Formula & Symmetry & System & Theory & Remark & Result & experimental value \\
\hline
O$_{6}$SnTeZn & #163 & - & DFT (r2SCAN) & - & volume 11.7 Å³ per atom & - \\
AgMg (110)/Ti$_{2}$N (111) interface & - & - & r2SCAN+rVV10 & - & work of separation 2.19 J/m²; work of adhesion (at most twice the metal's surface energy) 2.18 J/m²; contact angle 0 degrees; spacing 2.20 Å & - \\
B$_{3}$CoRe$_{2}$Sc & #63 & (021) surface & DFT (r2SCAN) & - & work function 4.15 eV & - \\
Cs4Bi2MnCl12 & R-3m & - & r2SCAN+U+rVV10 & - & electrons per atom (filled shells, Cs 5p) 6.0; band centre from the valence band top (filled shells, Cs 5p) -6.95 eV; electrons per atom (filled shells, Bi 6s) 1.9; band centre from the valence band top (filled shells, Bi 6s) -9.31 eV; electrons per atom (filled shells, Bi 6p) 1.9; electrons per atom (filled shells, Mn 3d) 5.2 & - \\
B$_{2}$C$_{6}$F$_{8}$O$_{6}$Ru & #87 & - & r2SCAN+rVV10 & - & gap slope with pressure 35.1 meV/GPa; calculated gap slope with log volume -0.64 eV; calculated least direct gap slope with log volume -0.65 eV; hydrostatic bulk modulus 18.1 GPa & - \\
cubic Ge (100) with a PbFCl-type NdSF (001) overlayer & - & - & r2SCAN+rVV10 & - & shortest distance across 2.50 Å; interface dipole -0.223 eV & - \\
Mg2V4O9 & C2/c & - & r2SCAN+U & - & largest atomic moment 1.45 μB; magnetisation 0.00 T; lead of parallel spins over the best other order -2.2 meV per magnetic atom & - \\
CuGaTiZn & #47 & lattice parameters set to TiAuZnGa values & DFT (r2SCAN) & - & phonon-limited resistivity at 300 K 32.4 μΩ cm & - \\
cristobalite-type BO$_{4}$P & #82 & - & DFT (r2SCAN) & - & refractive indices for light polarised (across c) 1.588; refractive indices for light polarised (along c) 1.595 & refractive index = 1.6059 (in the basal plane, ordinary index at 400 nm), refractive index = 1.6013 (cristobalite type, at 589 nm, along c) \\
Ag$_{2}$IrZn$_{5}$ & #12 & Zn$_{Ir}$ (q = 0) center, calculated in a cell of 32 atoms & r2SCAN+SOC & - & density of states within about 0.4 eV of the Fermi level 0.283 states/eV per atom & - \\
AuPd$_{3}$Si$_{4}$Y$_{2}$ & #115 & - & DFT (r2SCAN) & - & electrons per atom (filled shells, Y 4d) 2.1; band centre from the Fermi level (filled shells, Y 4d) -2.67 eV; electrons per atom (filled shells, Pd 4d) 9.3; band centre from the Fermi level (filled shells, Pd 4d) -3.85 eV; electrons per atom (filled shells, Au 5d) 9.5; band centre from the Fermi level (filled shells, Au 5d) -5.84 eV & - \\
O$_{7}$Sc$_{2}$Ti$_{2}$ & #12 & hole-type charge carriers & r2SCAN + SOC & - & Seebeck coefficient at 900 K (doping 1e+18 per cm³) 848 μV/K; Seebeck coefficient at 900 K (doping 1e+19 per cm³) 650 μV/K; Seebeck coefficient at 900 K (doping 1e+20 per cm³) 452 μV/K; Seebeck coefficient at 900 K (doping 1e+21 per cm³) 257 μV/K & - \\
τ-Al$_{3}$B$_{6}$Co$_{20}$ & - & - & DFT (r2SCAN) & - & vibrational free energy (50 K) 54 meV/atom; vibrational free energy (100 K) 52 meV/atom; vibrational free energy (200 K) 42 meV/atom; vibrational free energy (298 K) 24 meV/atom; vibrational free energy (600 K) -71 meV/atom; vibrational free energy (1000 K) -255 meV/atom & - \\
C$_{4}$Si$_{3}$Ti & #160 & - & DFT (r2SCAN) & - & lowest optical phonon at the zone centre (negative if imaginary) 118.1 cm⁻¹ & - \\
cubic VFeSb (100) with a cubic Cu$_{3}$NbSe$_{4}$ (100) overlayer, lattice match 2 & - & - & r2SCAN+rVV10 & - & shortest distance across 2.35 Å & - \\
rhombohedral As (0001) with a cubic Co$_{2}$MnSi (111) overlayer & - & - & r2SCAN+rVV10 & - & shortest distance across 2.43 Å & - \\
U(PO$_4$)Cl & Cmcm & - & r2SCAN+U & - & volume 15.6 Å³ per atom & - \\
GePd & #198 & P = 10 GPa & DFT (r2SCAN) & - & volume 14.7 Å³ per atom & GePd (Pnma) at ambient pressure: volume = 15.75 Å³/atom (diffraction) \\
O$_{3}$ScTi & #148 & - & DFT (HSE06) & - & band gap of the HSE06 run from which G0W0 starts 2.35 eV & - \\
HfIrRuSi$_{2}$ & #119 & - & DFT (r2SCAN) & - & density of states within about 0.2 eV of the Fermi level 0.348 states/eV per atom; shear modulus (Hill average) 101.3 GPa; Young's modulus (Hill average) 263.6 GPa; elastic constant C11 348.1 GPa; elastic constant C12 167.3 GPa; elastic constant C13 142.5 GPa & - \\
Au$_{2}$Bi$_{2}$Pd & #12 & - & DFT (r2SCAN) & - & plasma frequency 4.76 eV; rms Fermi velocity 6.57 ×10⁵ m/s; resistivity times mean free path 15.1 ×10⁻¹⁶ Ω m²; lowest plasma frequency 4.25 eV; highest plasma frequency 5.17 eV; resistivity times mean free path along best axis 12.8 ×10⁻¹⁶ Ω m² & - \\
BiNPtSr$_{2}$ & #123 & - & r2SCAN+rVV10 & - & interband ε2 (0.5 eV) 3.8; interband ε2 (0.75 eV) 5.2; interband ε2 (1 eV) 4.5; interband ε2 (1.25 eV) 5.3; interband ε2 (1.5 eV) 4.1; interband ε2 (2 eV) 4.9 & - \\
S$_{2}$Sb$_{2}$Te & #160 & - & r2SCAN + SOC & The undoped crystal's own electrons and holes change the coefficient by 10 μV/K or more up to 10¹⁸ per cm³ at 600 K and up to 10¹⁹ at 900 K, and the second set's often at heavier doping and lower temperature too. Those values hang on the gap, and on giving electrons and holes the same relaxation time. r2SCAN usually makes a gap too narrow. HSE06 gives these bands a gap of 0.70 eV & undoped Seebeck coefficient with scattering by density of states (600 K) -257 μV/K; undoped Seebeck coefficient with scattering by density of states (900 K) -227 μV/K & - \\
NTi$_{2}$ZnZr & #123 & - & DFT (r2SCAN) & - & quadrupole coupling size (Ti) 56.7 MHz; highest NQR line (Ti) 12.1 MHz; field gradient Vzz (Zn) 1.66 ×10²¹ V/m²; field gradient's asymmetry (Zn) 0.00; quadrupole coupling size (Zn) 4.89 MHz; highest NQR line (Zn) 1.47 MHz & - \\